Q: What does r2SCAN+rVV10 give for Ba2BiInS5 (space group Cmc21)?
A: The shear modulus is 23.4 GPa, the Young's modulus is 60.0 GPa, the Poisson ratio is 0.28, the density is 5.15 g/cm³, the hydrostatic bulk modulus is 45.3 GPa and the universal anisotropy index is 0.64.
In experiments on Ba2BiInS5 (Cmc21), the density is 5.118 g/cm³ (single crystal, 293 K, X-ray density, single-crystal X-ray diffraction).

Task: estimate the sX-LDA result for BaCaB2O5 (space group C2).
Answer: calculated smallest direct gap 6.088 eV

Task: estimate the PBEsol result for Zn3Ge (space group Pm-3m).
Answer: volume 15.4 Å³/atom

Q: What does PET-OMat-S (machine-learned potential) give for CoNi3 (space group I4/mmm)?
A: The energy of formation is 0.00 eV/atom.

Task: estimate the r²SCAN result for PuTl3 (space group Pm-3m).
Answer: volume 27.1 Å³/atom

Q: What does r²SCAN give for ordered Mg0.375Zn0.625 (space group Cmmm)?
A: The nearest neighbours (Mg–Zn) is 2.77 Å and the nearest neighbours (Zn–Zn) is 2.80 Å.

Q: What does r2SCAN+rVV10 shifted to the HSE06 gap give for C20H28Na2O26Zn (space group C2/m)?
A: The refractive index at long wavelengths is 1.69, the electronic permittivity is 2.85, the refractive index at 589 nm is 1.74, the birefringence at long wavelengths is 0.333, the birefringence at 589 nm is 0.374 and the Abbe number is 19.

Q: What does HSE06 give for ScAgSe2 (space group C2/m) (in the ScAgS2 lattice)?
A: The calculated smallest direct gap is 1.879 eV.

Q: What does r2SCAN+rVV10 give for ordered In0.2Al0.8As (space group Imm2)?
A: The density is 4.19 g/cm³, the energy above competing phases is 6 meV/atom and the cohesive energy is 3.85 eV/atom.

Task: estimate the HSE12s result for SrSnP (space group P4/nmm).
Answer: density of states within about 0.2 eV of the Fermi level 0.233 states/eV per atom

Task: estimate the r²SCAN result for LaTbS3 (space group Pnma).
Answer: energy of formation -2.48 eV/atom

Q: What does r²SCAN give for Ti3FeIr2Ga2Al (space group Amm2)?
A: The calculated band gap with spin-orbit coupling is 0.00 eV.

Task: estimate the r2SCAN+rVV10 result for Ag2GaAlSe4 (space group I-4) (remark: without LO-TO splitting).
Answer: top optical phonon 354 cm-1

Task: estimate the HSE06 result for PbCd3S4 (space group Cm).
Answer: bulk modulus 33 GPa

Q: What does r²SCAN give for W2Ga (space group I4/mcm)?
A: The density of states within about 0.2 eV of the Fermi level is 0.585 states/eV per atom.

Q: What does r²SCAN give for Ca16La7BeSb8O48 (space group P1)?
A: The energy of formation is -2.79 eV/atom.

Q: What does HSE12 give for Cs2HgF5 (space group P4/mmm)?
A: The elastic constant C33 is 57.98 GPa, the elastic constant C44 is 4.91 GPa, the Poisson's ratio (Hill average) is 0.308, the longitudinal speed of sound in a polycrystal is 2.285 km/s, the transverse speed of sound in a polycrystal is 1.203 km/s and the elastic Debye temperature is 138.6 K.

Task: estimate the r²SCAN result for TiNbZn (space group P4/nmm).
Answer: plasma frequency 4.39 eV, rms Fermi velocity 4.15 ×10⁵ m/s, resistivity times mean free path 11.0 ×10⁻¹⁶ Ω m², lowest plasma frequency 3.05 eV, highest plasma frequency 4.92 eV and resistivity times mean free path along best axis 8.87 ×10⁻¹⁶ Ω m²

Task: estimate the r²SCAN result for YRh4GaSn2 (space group R-3m).
Answer: colour CIELAB (L*) 73, colour CIELAB (a*) 2, colour CIELAB (b*) -2 and colour CIELAB (C*) 3

Task: estimate the r²SCAN result for LaAg2PuO2Te2 (space group P4mm).
Answer: sizes of spin moments (with spin-orbit coupling, Pu) 4.19 μB

Q: What does r2SCAN+U give for Ba4Y2Cu5PdO14 (space group Pmmm)?
A: The nearest neighbours (Cu–O) is 1.84 Å, the nearest neighbours (Pd–O) is 1.95 Å, the nearest neighbours (Y–O) is 2.38 Å and the nearest neighbours (Ba–O) is 2.75 Å.

Q: What does r2SCAN+D3(BJ) give for Cu2VS4 (space group P-42m) (ε_biax = +2.4% in the (001) plane, all other strains zero)?
A: The mean distance to the nearest neighbour is 2.204 Å, the shortest distance from V to its first shell of neighbours is 2.173 Å and the longest distance from V to its first shell of neighbours is 2.173 Å.

Task: estimate the PBEsol result for AgC2N3 (space group Pnma).
Answer: volume 15.3 Å³/atom
In the lab, it shows a volume of 14.53 Å³/atom (diffraction).

Q: What does r2SCAN+rVV10 give for CdAl4S7 (space group Pmn21)?
A: The electron density of states mass is 0.46 m_e, the effective density of conduction states at 300 K is 7.9e+18 per cm³, the distance to the next conduction band is 0.36 eV, the hole mass is 4.7 m_e, the hole density of states mass is 10 m_e and the effective density of valence states at 300 K is 8e+20 per cm³.